First-principles data

| Formula | Symmetry | System | Theory | Remark | Result | lab value |
|---|---|---|---|---|---|---|
| La₂Ir₂AsPO₂ | P4mm | - | r²SCAN | - | real part ε_1 of the complex permittivity for 633 nm light 8.6; imaginary part of the dielectric function at 633 nm 4.8 | - |
| Ag₄CdGe₂S₇ | Cc | holes | HSE06 with spin–orbit coupling | - | thermopower at room temperature for a doping level of 1e+18 cm⁻³ 598 μV/K; thermopower at room temperature for a doping level of 1e+19 cm⁻³ 400 μV/K; thermopower at room temperature for a doping level of 1e+20 cm⁻³ 209 μV/K; thermopower at room temperature for a doping level of 1e+21 cm⁻³ 59 μV/K | - |
| C2H6ClCuSe | P21/c | - | r2SCAN+rVV10 | - | m_h* (10° from c) 11 m₀; hole mass 10° off the bc-plane normal 14 m₀; hole effective mass along the b axis 19 m₀ | - |
| Zr₅Pt | Cm | - | r²SCAN | - | D(E_F) 1.19 per eV per atom | - |
| Ca4GaAl3 | Pmm2 | - | r²SCAN | - | volume-specific absorption cross-section σ_abs/V of a small sphere in H₂O (400–700 nm) 29 μm²/μm³; volume-specific absorption cross-section σ_abs/V of a small sphere in H₂O (700–1350 nm) 4.3 μm²/μm³ | - |
| BiMn7O12 | Cm | - | r²SCAN | - | N(E_F) with SOC 0.16 per eV per atom | - |
| BiO2 | C2/c | (100) surface, ending in half a plane of Bi over O | r²SCAN | - | isotropic surface stress f (tensile positive) -1.3 N/m | - |
| CoSn(SO4)2 | P-1 | - | r2SCAN+U | - | ∂E_g/∂p -27.0 meV/GPa; calculated dE_g/d ln V 1.42 eV; calculated dE_g^dir/d ln V 1.38 eV; logarithmic volume derivative of the magnetic moment 0.01; bulk modulus 52.6 GPa | - |
| ordered Zr₀.₅Ti₀.₅O₂ | P2/c | - | HSE06 | - | calculated E_g^dir 5.09 eV | Zr0.5Ti0.5O2 (alloy, Pbcn): band gap 3.65 eV (diffuse reflectance at room temperature) |
| SnGa₂O₄ | Ama2 | - | HSE06 | - | lattice parameter a 8.499 Å; b-axis lattice constant 9.628 Å; unit-cell edge length c 5.183 Å | - |
| amorphous La₀.₉Hf₀.₁O₁.₅₅/4H-SiC | - | - | r2SCAN with hybrid band edges | a learned potential made the glass; this method failed a lab check: barrier for electrons | ΔE_c (La₀.₉Hf₀.₁O₁.₅₅ relative to 4H-SiC) 0.133 eV | - |
| IrPSe | P2₁3 | - | r²SCAN | - | D_calc 10.14 g/cm^3; ΔE vs. competing phases 18 meV per atom; E_coh per atom 5.08 eV/atom | density 10.3 g/cm³ (pyrite type, 298 K, ordered, X-ray density) |
| Ba₂GeS₅ | Cm | - | r2SCAN+rVV10 shifted to the HSE06 gap | - | refractive index at 589 nm in a direction 26° from the a axis 2.32; refractive index along the b axis at 589 nm 2.39; refractive index (589 nm, 11° from c) 2.39 | - |
| Mg2PdAu5 | Pbam | - | r²SCAN | - | D(E_F) 0.33 per eV per atom | - |
| Cu₂ZrGa | Fm3̄m | - | r²SCAN | - | ω_p 5.62 eV; RMS Fermi velocity 7.93 ×10⁵ m/s; ρλ 12.4 ×10⁻¹⁶ Ω m² | - |
| LiTaRuSn | F-43m | - | PBEsol+DMFT | - | maximum dynamically screened moment of a d shell in the paramagnetic state 0.000 μ_B; max. instantaneous d moment 1.460 μ_B | - |